Values from experiment

Nb2SnC (P63/mmc, Z = 2, 293 K, powder XRD) | experimental | unit-cell volume 125.5 Å³, or 15.68 Å³ per atom